monoclinic AlNbO4 (C2/m): theory against experiment

Static dielectric constant
- calculated, DFT-PBEsol: 12.89
- calculated, r2SCANh: 12.1
- calculated, r2SCAN+D4: 12.3
- calculated, DFT-r2SCAN: 12.39
- calculated, DFT-HSE06: 12.3
- expt.: 12 (ceramic, microwave frequency)

Lattice thermal conductivity at 300 K
- calculated, Boltzmann equation in PET-MAD, on a structure that the potential relaxed and DFT didn't, by the Boltzmann equation in a learned potential: 13.86 W/(m K)
- calculated, PET-OMat-S+D3(BJ) (machine-learned potential): 14.32 W/(m K)
- calculated, Boltzmann equation in the hybrid HSE06: 17.39 W/(m K)
- calculated, Boltzmann equation in PET-OMAD, on a structure that the potential relaxed and DFT didn't, by the Boltzmann equation in a learned potential: 14.9 W/(m K)
- calculated, Slack's formula on r2SCAN's elastic constants: 10.1 W/(m K)
- calculated, Boltzmann equation in r2SCAN: 17.06 W/(m K)
- calculated, Boltzmann equation in the hybrid HSE06, by the Boltzmann equation in HSE06: 17.39 W/(m K)
- calculated, PET-MAD-S 1.6 (machine-learned potential): 14.07 W/(m K)
- calculated, DFT-r2SCAN: 16.64 W/(m K)
- calculated, DFT-PBEsol: 15.94 W/(m K)
- expt.: 2 W/(m K) (thermal conductivity, polycrystal, 90.6% dense, 298 K, laser flash with DSC heat capacity)

Heat capacity at 300 K
- calculated, PET-OMAD-S (machine-learned potential): 106.9 J/(K mol AlNbO4)
- calculated, r2SCAN, quasi-harmonic to first order, at constant pressure, with the electrons' part, if any: 105.6 J/(K mol AlNbO4)
- calculated, DFT-r2SCAN: 104.4 J/(K mol AlNbO4)
- calculated, PBEsol, quasi-harmonic to first order, at constant pressure: 106.8 J/(K mol AlNbO4)
- calculated, first-order quasi-harmonic phonons in HSE06 (with r2SCAN's k-mesh correction): 105 J/(K mol AlNbO4)
- calculated, r2SCAN, quasi-harmonic to first order, at constant pressure: 105.6 J/(K mol AlNbO4)
- calculated, DFT-PBEsol: 105.8 J/(K mol AlNbO4)
- expt.: 98.88 J/(mol K) (heat capacity, polycrystal, 273 K, DSC)